| Crystal | Space group | Theory | ΔEf [eV/atom] | expt. |
|---|---|---|---|---|
| CaMg5In2 | #71 | r2SCAN | -0.2 | - |
| Al5As2Sb3 | #119 | PET-OMAD-S (machine-learned potential) | -0.2 | - |
| lacunar spinel AlV4S8 | #216 | HSE06+D3 | -1.3 | - |
| PdZr6N4 | #63 | r2SCAN | -1.6 | - |
| Zr2AuZn | #139 | r2SCAN | -0.4 | - |
| Mg2VO4 | #141 | r2SCAN | -2.8 | - |
| LiTbS2 | #166 | r2SCAN | -2.1 | - |
| Hf5In2N3 | R-3m | PBEsol | -1.3 | - |
| PbB2HfO6 | #148 | r²SCAN+rVV10 | -2.8 | - |
| Pd5ZnP | #123 | r2SCAN | -0.5 | - |
| LaZn2 | P6/mmm | r2SCAN | -0.4 | LaZn2 (Imma): formation enthalpy -101.1 kJ/mol (powder, 298 K, solution calorimetry in liquid tin) |
| EuInF6 | #225 | r2SCAN | -3.3 | - |
| MgSiP2 | #8 | r2SCAN | -0.5 | - |
| Sr3Ca4Mg | #123 | r2SCAN | 0.0 | - |
| FeIr4Al2B | #38 | r2SCAN | -0.6 | - |
| Hf5Sn4 | #193 | r2SCAN | -0.4 | - |
| Ba2InBi3 | #62 | r²SCAN+rVV10 | -0.8 | - |
| VWAsP | #31 | r²SCAN+D3(BJ)-ATM | -0.5 | - |
| Sr2SbO2Te2 | #12 | r²SCAN+rVV10 | -1.8 | - |
| Be2PoTe | #33 | HSE06+D3 | -0.3 | - |
| La2BiV3O12 | C2/c | r2SCAN | -2.9 | - |
| SrCa3Pt6Zn2 | #160 | PBEsol | -0.9 | - |
| La2Au4GeBi | #164 | r2SCAN | -0.7 | - |
| Ru2TiGe | Fm-3m | vdW-DF3-opt2 | -0.7 | - |